Calculated properties

Cu2Cd3Cl8 in C2/m | HSE06 | theoretical band gap: 3.22 eV
rhombohedral Sr-Ca-Zn-In compound SrCa₂Zn₂In₂ in #166 | r²SCAN | theoretical band gap: 0.00 eV
tetragonal In₄PSb₃ in #121, lattice fixed to that of In₄AsSb₃ | CAM-B3LYP | theoretical band gap: 2.19 eV
trigonal actinium chromium plutonium oxide AcCrPuO₆ in #163 | r²SCAN | theoretical band gap: 0.52 eV
tetragonal magnesium mercury selenide MgHg₄Se₅ in #119 | GW (G0W0@HSE06) | theoretical band gap: 0.56 eV
tetragonal sodium actinium oxide NaAcO₂ in #141 | HSE06 | theoretical band gap: 3.57 eV
TlCaSCl, freestanding sheet, parallel bilayer, Tl-on-Ca stacking | HSE06 | theoretical band gap: 1.52 eV
orthorhombic HfAgCuRb₂Te₄ in #21, P = 4 GPa | HSE06 | theoretical band gap: 1.75 eV
SrRuFeO6 in P-31c, -4.5% biaxial strain in the (0001) plane, other dimensions held | PBEsol (remark: doubtful) | theoretical band gap: 0.00 eV
trigonal AlGa₅B₂N₈ in #156, P = 6 GPa | r²SCAN | theoretical band gap: 3.11 eV
trigonal HgMg₅S₂Te₄ in #156 | HISS | theoretical band gap: 1.84 eV
Li2Sn(OH)6 in P-31m | r²SCAN | theoretical band gap: 4.20 eV
tetragonal Mn₂BaAs₂O in #123, collinear up-up-down state | MS-B86bl | theoretical band gap: 0.00 eV
trigonal Al₃B₃N₃SbP₂ in #157, under biaxial strain of -0.75% in the (0001) plane | evGW0@PBEsol | theoretical band gap: 1.43 eV
monoclinic LaBi₆RuO₃₂N₈ in #8 | HSE06 | theoretical band gap: 2.53 eV
TeO3 in Pnna | HSE06 | theoretical band gap: 3.29 eV [expt.: TeO3 (R-3c): band gap = 3.1 eV (reanalysis of a published diffuse reflectance spectrum)]
trigonal Be₄HgTeSe₃ in #156 | r²SCAN | theoretical band gap: 0.14 eV
monoclinic potassium iridium oxide K₂IrO₄ in #12 | HSE06 | theoretical band gap: 1.44 eV
orthorhombic potassium protactinium uranium oxide KPaUO₆ in #74 | HSE06 | theoretical band gap: 3.79 eV
monoclinic Sn₆AsTe₃Se₂ in #12 | r2SCAN+rVV10 | theoretical band gap: 0.00 eV
monoclinic magnesium hafnium tin selenide Mg₂HfSn₂Se₈ in #12 | r2SCAN+rVV10 | theoretical band gap: 0.26 eV
Tl2HfSnS5 in Cmc21 | r2SCAN+rVV10 | theoretical band gap: 0.95 eV
CsLaSeTe in R3m | LC-ωPBE | theoretical band gap: 6.84 eV
CaCoSn in P4/nmm | LDA | theoretical band gap: 0.00 eV
hexagonal GaTe in P63/mmc | HSE06+D3 | theoretical band gap: 0.58 eV [expt.: GaTe (P63/mmc): smallest direct gap = 1.45 eV (film, optical transmission)]
tetragonal WZrGe₂Si₂ in #99 | PBEsol | theoretical band gap: 0.00 eV
orthorhombic Li-Ag compound LiAg₄ in #71 | HSE06 | theoretical band gap: 0.00 eV
rhombohedral Sn₃GeSi₁₀ in #160 | r²SCAN | theoretical band gap: 0.24 eV
Hf₀.₇₄₁Ti₀.₂₅₉Se₂ in #164, random solid solution | HSE06 | theoretical band gap: 0.82 eV
trigonal Sn₄Cd₂Se₅Te in #156 | HSE06 (remark: doubtful) | theoretical band gap: 0.31 eV
trigonal BiBaIO₆ in #149 | HSE06 | theoretical band gap: 4.03 eV
sulvanite VCu₃S₄ | r2SCANh | theoretical band gap: 1.87 eV [expt.: band gap = 1.3 eV (infrared absorption edge)]